Compound & Space group & Method & Site-resolved spin magnetic moment of Ni [μB] & experiment \\
\hline
NiWO4 & P2/c & PBE & 1.50 & ordered moment = 2.25 μB (single crystal, for Ni, single-crystal neutron diffraction) \\
hexagonal dinickel phosphide & - & rVV10 & 0.00 & - \\
CaCu5-type lanthanum pentanickel & - & revPBE & 0.39 & - \\
rhombohedral trinickel disulphide & - & optB88-vdW & 0.00 & - \\